SnGaBaH (space group P3m1), (11-20) face, 6.8 Å film by HISS+SOC (remark: doubtful: the cells may differ in a second way, such as a distortion that only some of them made, so their differences needn't come from the stated change) => computed bandgap energy 0.27 eV
Rb3NpF8 (space group I4/mmm) by DFT-HSE06 => computed bandgap energy 3.39 eV
Sn2Mo15S19 (space group P63/m) by DFT-HSE06 => computed bandgap energy 0.00 eV
AcYTl2Se4 (space group P2/m) by DFT-HSE06 => computed bandgap energy 1.92 eV
CrScO4 (space group I41/amd), started as I41/amd by DFT (LDA) => computed bandgap energy 0.00 eV
ordered Cd0.5Zn0.5Te (space group Pmm2), +1% biaxial strain in the (001) plane by mBEEF => computed bandgap energy 1.29 eV
CaTl2Bi2 (space group P63/mmc) by HISS => computed bandgap energy 0.00 eV
rock-salt SrTe (space group Fm-3m), on the r2SCAN+rVV10 structure by PBE0 => computed bandgap energy 3.10 eV; vs expt.: smallest direct gap = 3.6 eV (optical spectroscopy)
Tb(HSeO3)(SeO3)·2H2O (space group P212121) by DFT-HSE06 (remark: 4f levels left out) => computed bandgap energy 6.15 eV
A15 SnNb3 (space group Pm-3n), +3% biaxial strain in the (001) plane by DFT-PBEsol => computed bandgap energy 0.00 eV; vs expt.: unstrained SnNb3 (A15, Pm-3n): band gap = 0 eV (a metal, no gap)
Bi12SiO20 (space group I23) by HSE06+D3 => computed bandgap energy 3.62 eV; vs expt.: band gap = 3.25 eV (single crystal, spectroscopic ellipsometry)
ordered Ga1.5Al0.5O3 (space group R-3) by DFT-HSE06 => computed bandgap energy 5.28 eV; vs expt.: Ga1.5Al0.5O3 (alloy, monoclinic beta, C2/m): band gap = 5.15 eV (film, XPS energy loss onset)
Hf2SiB6 (space group P6/mmm) by MS2 => computed bandgap energy 0.00 eV
ScZnSe2 (space group R-3m), on the lattice of MgScSe2 by DFT-HSE06 => computed bandgap energy 0.00 eV
YNiCu2Zn (space group Imm2) by DFT-r2SCAN => computed bandgap energy 0.00 eV
LaPuO5 (space group C2/c) by DFT-HSE06 => computed bandgap energy 3.04 eV